First-principles data

| formula | symmetry | system | theory | remark | result | experimental value |
|---|---|---|---|---|---|---|
| tetragonal Heusler Rh<sub>2</sub>FeSb | - | - | PBEsol+SOC | - | electronic density of states near the Fermi level (within about 0.2 eV) 0.865 states/eV per atom; highest spin magnetic moment among all atomic sites 2.861 μ_B; max. abs. orbital moment on a single atom 0.078 μ_B | - |
| TiPtAl<sub>2</sub> | P4/mmm | on the lattice of TiNiAl2 | DFT-PBEsol | - | phonon-limited basal-plane resistivity at room temperature 17.71 μΩ-cm; phonon-limited resistivity along the c axis at room temperature 16.22 μΩ-cm; electron-phonon coupling strength λ 0.228; electron mean free path (EMFP) at room temperature 16.11 nm | - |
| TiAu3Zn2 | P4/mmm | - | DFT-r2SCAN | - | a 3.067 Å; lattice parameter c 10.26 Å | - |
| La<sub>3</sub>Ni<sub>6</sub>Si<sub>2</sub> | Im-3m | (110) face | DFT-r2SCAN | - | r2SCAN molecular adsorption energy of NH<sub>3</sub> -0.77 eV | - |
| Ti<sub>3</sub>Nb<sub>2</sub>Mo | P2<sub>1</sub>/m | (10-1) face | the study of adsorption in HSE06 (starting from r2SCAN's structures) | - | ΔE_O* (HSE06) -2.928 eV | - |
| zincblende cadmium sulfide | F-43m | - | DFT-r2SCAN | - | formation energy -0.81 eV/atom | formation enthalpy -148 kJ/mol (at 298 K, by oxide melt solution calorimetry) |
| Ca4Al6O12S | I-43m | - | DFT-r2SCAN | signs depend on the cell's orientation | d<sub>14</sub> 12.2 pC/N | - |
| LaRu<sub>2</sub>Ga<sub>2</sub> | I4/mmm | - | DFT-r2SCAN | - | plasma energy ħω_p 3.60 eV; Fermi velocity v<sub>F</sub> (rms) 2.92 ×10⁵ m/s; electrical resistivity times electron MFP 13.7 ×10⁻¹⁶ Ω m²; lowest plasma frequency ω<sub>p</sub> 2.86 eV; maximum Drude plasma frequency 4.75 eV; product of bulk resistivity and mean free path (ρ<sub>0λ</sub>) along the optimal axis 9.02 ×10⁻¹⁶ Ω m² | - |
| Al2WO6 | P-31m | - | DFT-r2SCAN | - | G-modulus 185 GPa; Young modulus 452 GPa | - |
| Mn<sub>6</sub>C<sub>2</sub>N | P-31m | - | DFT-r2SCAN | - | imaginary part of the interband dielectric function at 0.5 eV 53; imaginary part of the interband dielectric function at 0.75 eV 28; imaginary part of the interband dielectric function at 1 eV 25; imaginary part of the interband dielectric function at 1.25 eV 30; imaginary part of the interband dielectric function at 1.5 eV 24; imaginary part of the interband dielectric function at 2 eV 21 | - |
| NdMgSi<sub>2</sub> | I4<sub>1</sub>/amd | - | DFT-r2SCAN | - | free-carrier plasma energy without interband screening 3.11 eV; smallest eigenvalue of the unscreened plasma frequency tensor 1.98 eV; lowest plasmon energy 14.89 eV; solar energy absorption of an opaque layer 44 %; visible light transmission (VLT) through a 10 nm film 21 %; width of the photon-energy range with hyperbolic dispersion 0.00 eV | - |
| LaAgAs<sub>2</sub> | Pbcm | (010) face, terminated by half a plane of Ag, with 2 As beneath | DFT-r2SCAN | - | azimuthally averaged tensile surface stress 0.1 N/m | - |
| cadmium telluride | - | (In<sub>Cd</sub>–In<sub>Cd</sub>) defect complex | DFT-HSE06 | - | M<sub>tot</sub> (q = +2) 0 μ_B; M<sub>tot</sub> (q = 0) 0 μ_B | - |
| CaZn3O4 | Cm | F on O's site, site 2a at 0.57 0 0.25 | DFT-HSE06 | - | donor level (+1/0) above E<sub>v</sub> 2.98 eV; donor level (+1/0) below E<sub>c</sub> 0.04 eV | - |
| half-Heusler TaFeSb | F-43m | at 300 K | DFT-r2SCAN | - | lattice contribution to the thermal conductivity 31 W m⁻¹ K⁻¹; lattice thermal conductivity κ<sub>pure</sub> of isotopically pure material 31 W m⁻¹ K⁻¹; κ<sub>lat</sub> (grain size 100 nm) 17 W m⁻¹ K⁻¹; phononic thermal diffusivity 14 mm²/s; C<sub>V</sub> 2.22 MJ/(m³ K); heat-capacity-weighted mean anharmonic linewidth relative to frequency (%) 0.40 | thermal conductivity 8.8 W/(m K) (polycrystal, 295 K, laser flash) |
| CoNi<sub>6</sub>Pt | P-6m2 | - | DFT-r2SCAN | - | magnetization M 0.85 μB/atom | - |
| Si<sub>34.6</sub>Mg<sub>7.6</sub>O<sub>19.6</sub>N<sub>38.1</sub> glass | - | - | r2SCAN with HSE06's shift | a learned potential made the glass | calculated Tauc gap 4.911 eV; RI at 633 nm 1.879 | - |
| La<sub>6</sub>GaSn | P4/mmm | - | DFT-r2SCAN | - | CIELAB lightness L* 84; a* -1; b* coordinate in CIELAB colour space 4; C* (CIELAB color) 4 | - |
| LuAgSi | P-62m | +3.38% shear strain between [1-100] and [11-20] | revTPSS | - | electronic density of states near the Fermi level (within about 0.2 eV) 0.152 states/eV per atom | - |
| YGaO<sub>3</sub> | P6<sub>3</sub>/mmc | electrons | r2SCAN+SOC | - | maximum PF/τ at room temperature 2.5 ×10¹⁰ W/(m K² s); maximum PF/τ at 600 K 7.0 ×10¹⁰ W/(m K² s); maximum PF/τ at 900 K 13 ×10¹⁰ W/(m K² s) | - |
| calcite-type manganese carbonate | - | - | vdW-DF3-opt2 | - | spin magnetic moment of Mn 4.14 μ_B | ordered moment 5 μB (calcite, for Mn) |
| InSbS | C2/m | sheet, 4 layers | r2SCAN+D3(BJ) | - | calculated direct band gap 1.549 eV | - |
| Na<sub>3</sub>ErV<sub>2</sub>O<sub>8</sub> | P2<sub>1</sub>/c | - | DFT-r2SCAN | has imaginary modes | maximum imaginary frequency in the phonon spectrum (given as negative) -35 cm^-1; maximum phonon frequency 969 cm^-1; ω<sub>LO</sub>,max at Γ 969 cm^-1 | - |
| Sc<sub>2</sub>AsTe | R-3m | - | DFT (LDA) | - | mean atomic volume 21.5 Å³ per atom | - |
| CsCdPuSe<sub>3</sub> | Cmcm | - | r2SCAN+rVV10 shifted to the HSE06 gap | - | calculated absorption onset energy minus bandgap 0.56 eV; direct absorption edge (α = 10 μm⁻¹) 2.98 eV; 589 nm absorption coefficient due to k-conserving transitions 0.00 per μm; ideal solar cell efficiency for a 0.5 μm thick absorber with direct absorption only 8.1 % | - |
| HfTi<sub>2</sub>PdNi<sub>3</sub>As<sub>4</sub> | Pm | - | DFT-PBEsol | - | minimum optical phonon frequency ω<sub>min</sub> at the Γ point (imaginary modes negative) 94.08 cm^-1 | - |
| V<sub>4</sub>AuGaN<sub>2</sub> | P-6m2 | - | r2SCAN+SOC | - | orbital moment μ<sub>L</sub> of Au for spins parallel to the c axis 0.022 μ_B; orbital magnetic moment of gold with spins along the a axis 0.014 μ_B | - |
| Ba<sub>6</sub>Bi<sub>3</sub>IBr<sub>2</sub> | C2/m | - | TASK | - | calculated bandgap 2.04 eV | - |
| Ba3CaMg2 | P4/mmm | - | DFT-HSE06 | doubtful: it includes the strain energy of another functional's geometry | formation energy -0.04 eV/atom | - |
| NiV<sub>2</sub>Te<sub>4</sub> | C2/m | - | DFT-r2SCAN | - | largest spin magnetic moment in an atom-centered sphere 2.07 μ_B | - |
| CaLaAg<sub>4</sub> | F-43m | - | DFT-r2SCAN | - | CIELAB lightness L* 83; a* -5; b* coordinate in CIELAB colour space 21; C* (CIELAB color) 22 | - |
| TlTaS3 | Pnma | - | DFT-r2SCAN | - | bulk modulus K 34 GPa | - |